crystal	space group	case	method	remark	result	experiment
amorphous Si95Y5 oxynitride with 70% N	-	-	r2SCAN+rVV10	a learned potential made the glass	electronic dielectric constant εel 3.64; ε_static 8.09	-
AsAuO₄	C2/c, No. 15	-	r2SCAN	-	modulus of elasticity in shear 16 GPa; Young's modulus (Y) 40 GPa	-
non-crystalline SiMgOxNy (Si:Mg = 73:27, O:N = 31:69)	-	-	r2SCAN+rVV10	a learned potential made the glass	Cahill–Pohl κ_min at room temperature 1.5 W/m·K; κ_min (Cahill-Pohl, high-T limit) 2.1 W/m·K; speed of sound (longitudinal) 8.70 km s⁻¹; transverse acoustic velocity 5.00 km s⁻¹	-
LiTe₂Tl	I4̄2d, No. 122	temperature: 600, bands: hse06, carriers: holes, doping: 19	phonons at Γ and the response to a field (r2SCAN)	-	static permittivity entered in the AMSET transport calculation 13.8; effective POP energy 13 meV	-
AuInTe₂	I4̄2m, No. 121	-	r2SCAN+rVV10	-	rms vibrational amplitude of gold in the c direction at 298 K 0.155 Å; root mean square atomic displacement (Au, ⊥ c, 298 K) 0.166 Å; rms vibrational amplitude of indium in the c direction at 298 K 0.179 Å; root mean square atomic displacement (In, ⊥ c, 298 K) 0.149 Å; rms vibrational amplitude of tellurium in the c direction at 298 K 0.160 Å; root mean square atomic displacement (Te, ⊥ c, 298 K) 0.146 Å	-
C₂H₁₂N₆O₆S₂Zn	Fdd2, No. 43	-	r2SCAN+rVV10	-	number of 2p electrons per nitrogen atom in filled states 4.2; centre of gravity of the occupied N 2p states with respect to the top of the valence band -5.26 eV; number of 1s electrons per hydrogen atom in filled states 0.5; centre of gravity of the occupied H 1s states with respect to the top of the valence band -7.74 eV; number of 3p electrons per sulfur atom in filled states 2.1; centre of gravity of the occupied S 3p states with respect to the top of the valence band -5.03 eV	-
iron(II) orthogermanate (Fe₂GeO₄)	Fd3̄m, No. 227	-	PBEsol	-	volume 10.3 A^3/atom	volume 10.63 Å³/atom (diffraction)
BiGaO₆Te(0001)	P312, No. 149	atoms: as cut, against: SiC	r2SCAN	-	surface ionization potential (semilocal DFT) 3.92 eV; surface semilocal EA 1.04 eV	-
BiMn2O6	P-31m	-	r2SCAN+U	-	me* in the ab plane 2.1 mₑ; conduction-band effective mass along c 2.7 mₑ	-
BaCa₃Te₄	P6₃/mmc, No. 194	at a temperature of 600 K	r2SCAN+rVV10	-	50% quantile of the κL-weighted phonon frequency distribution for a 100 nm grain size 55 cm⁻¹; 90% quantile of the κL-weighted phonon frequency distribution for a 100 nm grain size 94 cm⁻¹	-
Ga3P2As	P3m1	-	rSCAN	-	calculated max. energy gap near EF 1.332 eV; calculated energy of the lowest unoccupied state relative to the highest occupied state 1.332 eV	-
RhSc₄Zr(110)	C2/m, No. 12	film thickness 6.3 Å	r2SCAN	-	calculated electronic band gap 0.00 eV	-
AlLaO₆Te	P3̄1c, No. 163	-	r2SCAN	-	volume 13.0 A^3/atom	-
CsZn3F9	P6/mmm	-	r2SCAN	-	volume 14.1 A^3/atom	-
InGaAs2	P-4m2	W migration by the interstitial mechanism, ordered zinc-blende, charge +2, unpaired electrons: 2	r2SCAN	The search reached its limit of time before it had tried every likely hop, so a lower path is likelier than usual; If the spin changes on the way, to 4 unpaired electrons, the barrier in HSE06 could be as low as 0.90 eV	barrier to migration along the (0 0 1) plane 1.10 eV; upper-bound migration barrier for 3D percolation 1.44 eV	-
BeCd₄Se₅	I4̄, No. 82	hole transport	HSE06+SOC	-	S at carrier concentration 1e+18 cm⁻³ and T = 900 K 675 uV/K; S at carrier concentration 1e+19 cm⁻³ and T = 900 K 477 uV/K; S at carrier concentration 1e+20 cm⁻³ and T = 900 K 284 uV/K; S at carrier concentration 1e+21 cm⁻³ and T = 900 K 121 uV/K	-
BaLa₄O₁₃Si₃	P2₁/m, No. 11	-	r2SCAN	-	volume 14.6 A^3/atom	-
P₂RhRuY	I4̄m2, No. 119	99Ru Mössbauer parameters	r2SCAN	-	Ru Mössbauer shift δ (w.r.t. Ru metal) -0.52 mm/s; Mössbauer quadrupole coupling of ruthenium -0.11 mm/s; Vzz(Ru) -1.37 ×10²¹ V/m²; EFG asymmetry (Ru) 0.00	-
Ba₂GeN₂	Cmce, No. 64	-	r2SCAN	-	plasma energy 0.74 eV; RMS Fermi velocity 2.81 ×10⁵ m/s; ρλ 262 ×10⁻¹⁶ Ω m²; minimum plasma energy ħω_p 0.37 eV; maximum plasma frequency 1.05 eV; resistivity–mean free path product along the best axis 143 ×10⁻¹⁶ Ω m²	-
CdCu₂Se₂SiTe₂	Fmm2, No. 42	-0.75% (100) biaxial strain	PBEsol	-	total energy per atom referenced to zero strain 1.069 meV per atom; average in-plane stress (tensile positive) -0.780 GPa	-
AlNaTe₂	C2, No. 5	-	HSE06	-	calculated electronic band gap 2.66 eV	-
silver hexathiohypodiphosphate (Ag₂PS₃)	P2₁/c, No. 14	-	HSE06	-	calculated minimum direct energy gap 3.06 eV; calculated E_gap with SO coupling 2.98 eV	-
Al₅Cu₄Ir	P4/m, No. 83	-	HSE06	-	calculated electronic band gap 0.00 eV	-
lithium hexatitanate (Li₂Ti₆O₁₃)	C2/m, No. 12	Ta(Ti) center (site 2 of 3), 1 out of 12	HSE06	-	calculated max. energy gap near EF 3.387 eV; calculated energy of the lowest unoccupied state relative to the highest occupied state 1.341 eV; total spin magnetic moment of the cell 1 μB; largest single-site spin moment (m_max) 0.664 μB	undoped Li2Ti6O13 (C2/m): band gap 3.52 eV (powder)